Experimental results

According to lab measurements, TbZn (Pm-3m, 2 atoms per cell, diffraction) has a cell volume of 45 Å³.

In the laboratory, K2V2C2O13NH7 (P-1, Z = 2, 303 K, diffraction) shows a cell volume of 610 Å³.

In the laboratory, C8H5NO6 (C2/c, 80 atoms per cell, 150 K, diffraction) shows a cell volume of 866 Å³.

According to lab measurements, SnSe2 (P-3m1, 3 atoms per cell, single crystal) has a cell volume of 77 Å³.

According to lab measurements, NdOCl (PbFCl type, P4/nmm, Z = 2, 298 K) has a cell volume of 110 Å³.

According to lab measurements, USi2Ir2 (P4/nmm, 10 atoms per cell, diffraction) has a cell volume of 162 Å³.

According to lab measurements, Ti5P3 (Mn5Si3 type, P63/mcm, 16 atoms per cell, single crystal) has a cell volume of 230 Å³.

According to lab measurements, InTe (Fm-3m, 8 atoms per cell, diffraction) has a cell volume of 234 Å³.